Simulation summary

Gd₅Si₃ (space group #193)
functional: revPBE
average volume per atom: 26 Å³ per atom
measured: volume = 25.19 Å³/atom (diffraction)